DFT results

Task: estimate the r2SCAN result for lead fluoride (PbF$_2$) (Amm2).
Answer: calculated least direct gap 4.16 eV
In experiments on PbF2 (cubic, Fm-3m), the band gap is 5.0 eV.

Q: What does HSE06 give for Cs$_2$AgAs (Cmcm)?
A: The calculated least direct gap is 1.66 eV.

Task: estimate the HSE06 result for Sb$_2$TeSe$_2$ (R$\bar{3}$m).
Answer: calculated least direct gap 0.60 eV

Q: What does HSE06 give for CuAuCl2 (C2/c)?
A: The calculated least direct gap is 2.49 eV.

Task: estimate the r2SCANh result for LiLu$_2$NbO$_6$ (R3).
Answer: calculated least direct gap 5.42 eV and density 7.25 g/cm³

Q: What does HSE06 give for SnSiS$_3$ (Pnma)?
A: The calculated least direct gap is 2.32 eV.

Task: estimate the r2SCAN result for PbBiO2Br (I4mm).
Answer: calculated least direct gap 2.45 eV
Experimentally, PbBiO2Br (alloy, I4/mmm) has a band gap of 2.47 eV (optical absorption edge).

Q: What does HSE06 give for Ba3Zr2O7 (I4/mmm)?
A: The calculated least direct gap is 4.87 eV, the density is 6.13 g/cm³ and the energy above competing phases is -3 meV/atom.

Task: estimate the r2SCAN+U result for CsBaCrF$_6$ (P6$_3$mc).
Answer: calculated least direct gap 4.32 eV

Task: estimate the HSE06 result for Si(CN)Cl3 (R3m).
Answer: calculated least direct gap 7.05 eV

Task: estimate the HSE06 result for RbAsO2 (I-4).
Answer: calculated least direct gap 4.68 eV

Q: What does r2SCAN+rVV10 give for sodium tellurite (Na$_2$TeO$_3$) (P2$_1$/c)?
A: The calculated least direct gap is 3.57 eV.